- Mo$_7$Ti (Cmmm, No. 65), -2% biaxial strain in the (100) plane: SevenNet-l3i5 (machine-learned potential) average volume per atom 15.7 Å³ per atom
- V$_3$C (Pnma, No. 62): r2SCAN+rVV10 average volume per atom 10.8 Å³ per atom
- anti-NiAs-type MoH: HSE06 average volume per atom 8.6 Å³ per atom
- C8H8N8S2Zn (P-1): r2SCAN+rVV10 average volume per atom 11.7 Å³ per atom
- Au$_4$Pt$_2$Ca (I4/mmm, No. 139): MACE-MPA-0 (machine-learned potential) average volume per atom 19.2 Å³ per atom
- Be$_2$B$_4$C$_5$ (I-4m2, No. 119): r2SCAN average volume per atom 6.7 Å³ per atom
- Ga$_2$NAs (P3m1, No. 156), +0.5% biaxial strain in the (11-20) plane: r2SCAN average volume per atom 16.7 Å³ per atom
- wurtzite-stannite SnMgCu$_2$S$_4$: r2SCAN+rVV10 average volume per atom 20.4 Å³ per atom
- LiMgAlMo3O12 (R-3): HSE06 average volume per atom 14.8 Å³ per atom
- SnAuIn (I4/mmm, No. 139): LDA average volume per atom 22.1 Å³ per atom
- beta-Li$_3$Sb: r2SCAN average volume per atom 17.5 Å³ per atom; vs experimental value: volume = 17.75 Å³/atom (diffraction)
- Ba4SrAg5 (P4/mmm): r2SCAN average volume per atom 33.1 Å³ per atom
- Cu5Ni3 (Cmmm): PBEsol average volume per atom 10.9 Å³ per atom
- Ba1 Br5 Cs2 In1 (Cmc2₁): r2SCAN+rVV10 average volume per atom 40.8 Å³ per atom
- rhombohedral AlLaO$_3$, +1.6% uniaxial strain along [0001]: PBEsol average volume per atom 10.9 Å³ per atom; vs experimental value: unstrained AlLaO3 (R-3c): volume = 11.05 Å³/atom (diffraction)
- Zn$_2$P$_2$S$_6$ (C2/m, No. 12): revPBE (remark: it relaxed far from the starting structure) average volume per atom 28.8 Å³ per atom
- AlHg$_2$La (Fm-3m, No. 225): BLYP average volume per atom 27.1 Å³ per atom
- VTa$_2$Ti$_2$B$_6$ (Cmmm, No. 65): r2SCAN average volume per atom 10.0 Å³ per atom
- Al$_3$Ga$_3$In$_2$As$_8$ (P3m1, No. 156), P3m1 order with 40% unlike pairs: PBEsol average volume per atom 24.1 Å³ per atom
- LiMgLaPd2 (I-4m2), +1.6% uniaxial strain along [100]: r2SCAN average volume per atom 20.6 Å³ per atom
- NiNdGe (Pnma, No. 62): r2SCAN average volume per atom 19.0 Å³ per atom
- Cu$_3$BaPSe$_5$ (P1, No. 1): r2SCAN average volume per atom 24.0 Å³ per atom
- Fe$_2$Cu$_2$Sr$_3$O$_5$Se$_2$ (I4/mmm, No. 139): r2SCAN average volume per atom 15.1 Å³ per atom
- Nb$_2$Al$_{0.25}$Ga$_{0.75}$C (P6$_3$/mmc, No. 194), disordered solid solution: r2SCAN average volume per atom 14.5 Å³ per atom
- Al$_{15}$Fe$_{32}$V$_{16}$Si (Im-3m, No. 229): r2SCAN average volume per atom 11.3 Å³ per atom
- alpha′-InAg$_3$, +2.4% uniaxial strain along [110]: vdW-DF-cx average volume per atom 18.3 Å³ per atom; vs experimental value: unstrained InAg3 (Pm-3m): volume = 17.79 Å³/atom (diffraction)
- V$_8$DyO$_{12}$ (Imm2, No. 44): r2SCAN+U average volume per atom 11.2 Å³ per atom
- Au4InGa2 (R-3m): r2SCAN average volume per atom 20.4 Å³ per atom
- Ga$_2$CdHf (P4/mmm, No. 123): MACE-MPA-0 (machine-learned potential) average volume per atom 18.3 Å³ per atom
- Fe$_3$Mn$_8$Nb (P3m1, No. 156): r2SCAN (remark: doubtful: it relaxed to a cell whose proportions differ from the given one's by over 8%) average volume per atom 13.7 Å³ per atom
- TmPO$_4$ (I4$_1$/amd, No. 141): PBE+D3 average volume per atom 11.6 Å³ per atom; vs experimental value: volume = 11.62 Å³/atom (diffraction)
- Ga$_2$Pd (Fm-3m, No. 225): LDA average volume per atom 16.6 Å³ per atom